DFT results

Measurements on CaCO3 (R-3c) find an electronic permittivity of 2.63 (in the basal plane, infrared reflectance). With DFT (r2SCAN), we obtain for calcite calcium carbonate (space group #167) (on the r2SCAN+rVV10 structure) an optical dielectric constant of 2.64.

With hybrid DFT (HSE06), we obtain for matlockite-type praseodymium oxychloride an optical dielectric constant of 3.91, a refr. index of 1.98, a double refraction of 0.055, a below-gap reflectance of 0.108 and an electronic polarizability αe of 6.74 Å³ per formula unit.